At the r²SCAN with spin–orbit coupling level, the strontium indium oxide SrIn2O4 [Fd-3m, #227] shows a valence spin splitting of 0.00 meV, a valence spin splitting coefficient α of 0.00 eV Å, a conduction spin splitting of 0.00 meV and a conduction spin splitting coefficient α of 0.00 eV Å.
At the r²SCAN+U level, the potassium plutonium oxide KPuO3 [Pm-3m, #221] shows a nearest neighbours (Pu–O) of 2.13 Å and a nearest neighbours (K–O) of 3.02 Å.
At the a learned potential (on structures that it relaxed and DFT didn't) level, the magnesium hafnium oxide MgHfO3 [R3c, #161] (ion: H, by: interstitial, directions: 3) shows a migration barrier for interstitial H in all three directions, by a learned potential of 0.752 eV.
At the r²SCAN level, Be [P63/mmc] shows a bulk modulus of 125 GPa. In the lab, Be (P63/mmc) shows a bulk modulus of 115 GPa (hcp, powder, 300 K, X-ray diffraction under compression).